When Fe4Ta2O9 (trigonal corundum-derived, P-3c1, 30 atoms per cell, 296 K, powder XRD) is measured, the unit-cell volume is 338 Å³.

Researchers measured Na2Ga2As3 (P21/c, 56 atoms per cell, diffraction) and found that its unit-cell volume is 1280 Å³.

Researchers measured SrO (NaCl type, Fm-3m, 8 atoms per cell) and found that its unit-cell volume is 138 Å³.

When Sr2CrNbO6 (Fm-3m, Z = 4, powder, Rietveld refinement) is measured, the unit-cell volume is 488 Å³.